Computed values

r2SCAN meta-GGA gives Os-189 Mossbauer data on rhombohedral NaOsO3 (R3, #146) a mean isomer shift δ (vs. ¹⁸⁹Ir source) of -2.66 mm/s.
r2SCAN meta-GGA gives cubic Ta6InSb (Pm-3, #200) a G-modulus of 42 GPa and a modulus of elasticity of 119 GPa.
DD-RSH-CAM predicts that the zinc self-interstitial in zinc-blende ZnTe has a transition level ε(2+/+) measured from the VBM of 1.40 eV, a transition level ε(2+/+) measured down from the CBM of 1.40 eV, a transition level ε(+/0) measured from the VBM of 1.65 eV and a transition level ε(+/0) measured down from the CBM of 1.15 eV.
r²SCAN+U gives orthorhombic MgFe2O4 (Cmcm, #63) (at 300 K) a frequency at which the normalised accumulated lattice thermal conductivity for 100 nm crystallites reaches 50% of 112 cm-1 and a frequency at which the normalised accumulated lattice thermal conductivity for 100 nm crystallites reaches 90% of 325 cm-1.
r²SCANh gives chalcopyrite AgInS2 an enthalpy of formation of -0.61 eV atom⁻¹.
r2SCAN meta-GGA predicts that rhombohedral Lu6UO12 has an average on-site force constant of Lu of 243 N/m, an average on-site force constant of U of 664 N/m and an average on-site force constant of O of 182 N/m.
GGA-PBEsol gives trigonal Al2BAs3 (P3m1, #156) a lowest zone-center optical phonon frequency (negative if imaginary) of 61.75 cm-1, a mean κ_lat (T = 300 K) of 29.53 W/(m K), an in-plane (⊥ c) lattice thermal conductivity at 300 K of 31.70 W/(m K), a c-axis phonon thermal conductivity κ_ph at T = 300 K of 25.20 W/(m K) and an average lattice thermal conductivity of the isotopically pure crystal at 300 K of 29.70 W/(m K).
r²SCAN shifted to the HSE06 gap predicts that orthorhombic K2GaB5O10·4H2O (C222_1, #20) has a refractive index n along [100] at λ = 589 nm of 1.50, a refractive index n along [010] at λ = 589 nm of 1.49 and a n (E ∥ c, λ = 589 nm) of 1.52.
r2SCAN meta-GGA gives Ra2B2O5 (P-1) a hull distance of 0.0 meV atom⁻¹, an energy of cohesion of 6.17 eV atom⁻¹, a D_calc of 6.12 g/cc and a formation energy E_f calculated with spin–orbit coupling (SOC) of -2.890 eV atom⁻¹.
r2SCAN meta-GGA gives tetragonal Ti2MnCoRh2Ga2 (P-4m2, #115) a μ_0M of 0.18 T and a spin polarization at the Fermi level of -14 %.
HSE06 hybrid DFT predicts that the (130) surface of Bi3AlO6 (Cmc21) (ending in O over Bi, from the bulk band edges) has a surface electron affinity of 2.28 eV.
HSE06+SOC gives trigonal HgAs2 (P-3m1, #164) a S (undoped, τ ∝ 1/DOS, 300 K) of -166 uV/K, a S (undoped, τ ∝ 1/DOS, 600 K) of -112 uV/K and a S (undoped, τ ∝ 1/DOS, 900 K) of -75 uV/K.
r2SCAN meta-GGA predicts that trigonal La3Rh2 (P-3m1, #164) has an unscreened Drude ħω_p of 3.61 eV, a minimum Drude plasma frequency over polarization directions of 3.21 eV, an energy of the lowest-lying plasmon of 10.87 eV, a total solar absorptance of an opaque surface of 46 %, a visible light transmittance of a 10 nm film of 25 % and a width of the hyperbolic region of 0.00 eV.
r2SCAN meta-GGA gives tetragonal MoPd2 (I4/mmm, #139) a cell volume per atom of 14.9 A^3/atom.
r2SCAN meta-GGA predicts that tetragonal TaNbMnRu (P4mm, #99) has a g(E_F) of 0.44 per eV per atom.
rVV10 predicts that triclinic C7H3ClN2O2 (P-1, #2) (+0.75% biaxial strain in the (001) plane) has a cell volume per atom of 12.2 A^3/atom. Experimentally, unstrained C7H3ClN2O2 (P-1) has a volume of 12.91 Å³/atom (294 K, diffraction).
HSE06 hybrid DFT gives monoclinic Cs3Ac2US6 (C2/m, #12) a calculated minimum vertical gap between the valence and conduction bands of 1.21 eV.
r2SCAN meta-GGA predicts that a single phosphorus impurity atom in α-WC (remark: it replaces C; with a chemical potential of -0.35 eV for the replaced atom) has a dissolution energy from the elemental solute of 0.64 eV.
GGA-PBEsol gives Zr2Al3 (P4/m) an enthalpy of formation of -0.50 eV atom⁻¹. Experimentally, Zr2Al3 (orthorhombic Zr2Al3 type (oF40), Fdd2) has a formation enthalpy of -298 kJ/mol (298 K, solution calorimetry in liquid Al).
HSE06 hybrid DFT gives Ti2Ru3Si (Cmmm) a calculated band gap E_g of 0.00 eV.
r²SCAN with HSE06 band edges predicts that a film of Ru2P on AlAs(001) (remark: this method failed its lab check) has an n-SBH of 0.61 eV and a p-SBH of 1.39 eV.
PBE0 gives nitrogen replacing oxygen neighboring strontium replacing lanthanum in A-La2O3 an association energy (> 0 is attractive) for N_{O}[0] + Sr_{La}[-] → (N_{O}-Sr_{La})[-] of -0.01 eV and an association energy (> 0 is attractive) for N_{O}[-] + Sr_{La}[-] → (N_{O}-Sr_{La})[2-] of -0.22 eV.
r2SCAN meta-GGA gives orthorhombic SiO2 (C222, #21) (remark: signs depend on the cell's orientation) an optical-phonon contribution to the Pockels tensor element r41 of 0.01 pm/V, an optical-phonon contribution to the Pockels tensor element r63 of -0.06 pm/V and an optical-phonon contribution to the Pockels tensor element r52 of -0.03 pm/V.
r2SCAN meta-GGA predicts that hexagonal La3Ni2Ga3 (P-62m, #189) has a minimum Ni–Ga interatomic distance of 2.77 Å and a minimum La–Ni interatomic distance of 2.97 Å.
MS2 gives Cu2CdSiS4 (Pmn21) a cell volume per atom of 19.1 A^3/atom. Measurements on Cu2CdSiS4 (Pmn21) find a volume of 19.24 Å³/atom (diffraction).
HISS+SOC predicts that 1T-SiTe2 (P-3m1) (-2% uniaxial strain along [11-20]) has a density of states N(E) averaged over approximately E_F ± 0.2 eV of 0.257 states/eV per atom and a mean carrier speed at the Fermi energy of 5.337 10⁵ m/s.
r²SCAN+SOC gives triclinic SrSbS2F (P-1, #2) a magnitude of the valence-band spin splitting of 0.00 meV, a valence-band spin-splitting constant of 0.00 eV Å, a spin splitting of the conduction band of 0.00 meV and a linear spin-splitting coefficient of the conduction band of 0.00 eV Å.
HSE06 hybrid DFT predicts that Cl on O's site in YSc3O6 (Ia-3) (remark: further charges may be stable) has an emission bandwidth at 300 K for hole capture by a center of charge 0 of 0.68 eV.
r²SCAN+rVV10 predicts that monoclinic Th2OsSi2 (C2/m, #12) (remark: the magnetic order is undecided) has a net magnetic moment μ of 0.08 μ_B/atom.
r²SCAN+U gives rhombohedral Ni15O16 (R-3m, #166) an effective density of states in the valence band at 300 K of 6.1e+19 per cm³, a VB1–VB2 splitting in the spin channel of the VBM of 0.00 eV and an energy offset to the valence-band maximum of the other spin channel of 0.73 eV.
HSE06 hybrid DFT gives α-Sn (Fd-3m, #227) (+2.4% biaxial strain in the (001) plane) a strain energy per atom of 8.567 meV atom⁻¹ and a mean in-plane stress σ_∥ (positive = tensile) of 1.603 GPa.
r2SCAN meta-GGA predicts that monoclinic AgAuF3 (P2_1/c, #14) has a ⟨q_Bader⟩(Ag) of 0.86 e, a ⟨q_Bader⟩(Au) of 1.01 e and a ⟨q_Bader⟩(F) of -0.63 e.